tetragonal V$_{2}$SiSb$_{3}$ (P$\bar{4}$m2)
functional: PBEsol+DMFT
electronic heat capacity coefficient γ: 11.118 mJ/(mol K²)

cubic V$_{3}$RuN (Pm$\bar{3}$m)
functional: PBEsol+DMFT
electronic heat capacity coefficient γ: 12.140 mJ/(mol K²)

C14 TiCr2 (P63/mmc)
functional: r2SCAN
energy above hull: 103 meV/atom
cohesive energy: 3.78 eV/atom
states at Fermi level: 0.53 per eV per atom
unenhanced Sommerfeld coefficient: 3.78 mJ/(mol K²)
density: 6.35 g/cm³

tetragonal AgCuZnSnTe$_{4}$ (I$\bar{4}$)
functional: r2SCAN, harmonic
vibrational entropy at 298 K by r2SCAN: 354.4 J/(mol K)
highest phonon at Γ without the LO shift by r2SCAN: 187 cm⁻¹
most imaginary phonon (negative, or 0 if there is none) by r2SCAN: 0 cm⁻¹
lowest optical phonon at Γ (negative if imaginary) by r2SCAN: 41 cm⁻¹
mean phonon frequency by r2SCAN: 112 cm⁻¹
zero-point energy by r2SCAN: 20.8 meV per atom

trigonal W$_{2}$V$_{2}$SSe$_{7}$ (P3m1), on the lattice of W2Mo2SSe7
functional: PBEsol+DMFT
electronic heat capacity coefficient γ: 30.30 mJ/(mol K²)

Ba4InBi4 (P42/nmc)
functional: r2SCAN+rVV10
energy above hull: 50 meV/atom
cohesive energy: 3.39 eV/atom
states at Fermi level: 0.53 per eV per atom
unenhanced Sommerfeld coefficient: 11.25 mJ/(mol K²)
density: 6.49 g/cm³
formation energy with spin-orbit coupling: -0.999 eV/atom

amorphous Ge38As31Se31
functional: r2SCAN+rVV10
remark: a learned potential made the glass
vibrational entropy at 300 K: 4.58 k_B per atom
zero-point energy: 28.5 meV/atom

Y4IrGe8 (Pmm2)
functional: r2SCAN
energy above hull: 76 meV/atom
cohesive energy: 4.88 eV/atom
states at Fermi level: 0.35 per eV per atom
unenhanced Sommerfeld coefficient: 10.8 mJ/(mol K²)
density: 6.92 g/cm³
formation energy with spin-orbit coupling: -0.675 eV/atom

CuAu-type NiPt, +2.4% biaxial strain in the (100) plane
functional: PBEsol+DMFT
electronic heat capacity coefficient γ: 16.002 mJ/(mol K²)
experimental value: unstrained Pt0.5Ni0.5 (alloy, disordered fcc, Fm-3m): Sommerfeld coefficient 12.81 mJ/(mol K²) (polycrystal, disordered, low-temperature specific heat)

orthorhombic Sr$_{2}$Pt$_{3}$Ge$_{5}$ (Ibam)
functional: r2SCAN
energy above hull: 2 meV/atom
cohesive energy: 4.76 eV/atom
states at Fermi level: 0.33 per eV per atom
unenhanced Sommerfeld coefficient: 7.8 mJ/(mol K²)
density: 9.42 g/cm³
formation energy with spin-orbit coupling: -0.742 eV/atom

a-Ta$_{0.76}$Ba$_{0.15}$Ge$_{0.09}$O$_{2.23}$
functional: r2SCAN+rVV10
remark: a learned potential made the glass
vibrational entropy at 300 K: 2.59 k_B per atom
zero-point energy: 69.8 meV/atom

Y2CoRu3P4 (C222), +2% biaxial strain in the (001) plane, other dimensions held
functional: PBEsol+DMFT
electronic heat capacity coefficient γ: 23.05 mJ/(mol K²)

Mn2Fe3Ni2 (C2/m)
functional: PBEsol+DMFT
remark: not the ground state
electronic heat capacity coefficient γ: 47.761 mJ/(mol K²)

RhAg2Au8 (C2/m)
functional: r2SCAN
energy above hull: 58 meV/atom
cohesive energy: 3.49 eV/atom
states at Fermi level: 0.34 per eV per atom
unenhanced Sommerfeld coefficient: 8.9 mJ/(mol K²)
density: 16.71 g/cm³
formation energy with spin-orbit coupling: 0.012 eV/atom

G-phase Hf$_{6}$Co$_{16}$Si$_{7}$
functional: r2SCAN
energy above hull: 0.0 meV/atom
cohesive energy: 5.66 eV/atom
states at Fermi level: 0.39 per eV per atom
unenhanced Sommerfeld coefficient: 26.4 mJ/(mol K²)
density: 10.17 g/cm³
formation energy with spin-orbit coupling: -0.608 eV/atom

cubic V$_{3}$Mo$_{5}$ (Im$\bar{3}$m)
functional: PET-OMAD-S (machine-learned potential)
lowest optical phonon at the zone centre (negative if imaginary): 179.7 cm⁻¹
mean linear thermal expansion coefficient at 300 K: 5.891 10⁻⁶/K
mean Grüneisen parameter at 300 K: 1.531
heat capacity at constant pressure at 300 K: 184.32 J/(mol K)
entropy at 298.15 K: 215.68 J/(mol K)

tetragonal CaRh$_{2}$P$_{2}$ (I4/mmm), spin-orbit: if heavy
functional: r2SCAN with the coupling to phonons
Sommerfeld coefficient γ in r2SCAN, with any correction for spin-orbit coupling: 11.21 mJ/(mol K²)
experimental value: Sommerfeld coefficient 10.7 mJ/(mol K²) (by heat capacity, on single crystals)

tetragonal TiNb$_{2}$Cu (P4mm), (1 1 0) facet, 4.6 Å film
functional: PBEsol+DMFT
electronic heat capacity coefficient γ: 12.872 mJ/(mol K²)

tetragonal SrTiNiAs$_{2}$ (I$\bar{4}$m2)
functional: PBEsol+DMFT
electronic heat capacity coefficient γ: 1.200 mJ/(mol K²)

tetragonal FeGe$_{2}$ (I4/mcm)
functional: PBEsol+DMFT
electronic heat capacity coefficient γ: 32.76 mJ/(mol K²)

monoclinic Co$_{7}$Ge$_{3}$ (C2/m)
functional: r2SCAN
energy above hull: 75 meV/atom
cohesive energy: 4.46 eV/atom
states at Fermi level: 0.51 per eV per atom
unenhanced Sommerfeld coefficient: 12.0 mJ/(mol K²)
density: 9.09 g/cm³

monoclinic MnAsS$_{4}$ (C2/m)
functional: r2SCAN+rVV10
vibrational entropy (50 K): 9.6 J/(mol K)
vibrational entropy (100 K): 37.8 J/(mol K)
vibrational entropy (200 K): 102.6 J/(mol K)
vibrational entropy (298 K): 152.4 J/(mol K)
vibrational entropy (600 K): 250.8 J/(mol K)
vibrational entropy (1000 K): 325.8 J/(mol K)

tetragonal Pd$_{12}$Ga$_{3}$Sb (P4/mmm)
functional: r2SCAN
energy above hull: 50 meV/atom
cohesive energy: 4.21 eV/atom
states at Fermi level: 0.69 per eV per atom
unenhanced Sommerfeld coefficient: 25.9 mJ/(mol K²)
density: 11.09 g/cm³
formation energy with spin-orbit coupling: -0.437 eV/atom

Sn2WO7 (P21)
functional: PET-MAD, harmonic, on a structure that the potential relaxed and DFT didn't
ratio of the lowest phonon gap's upper edge to its lower (1 if there is no gap) by a learned potential: 1.03
zero-point energy by a learned potential: 71.8 meV per atom
vibrational entropy at 298 K by a learned potential: 183 J/(mol K)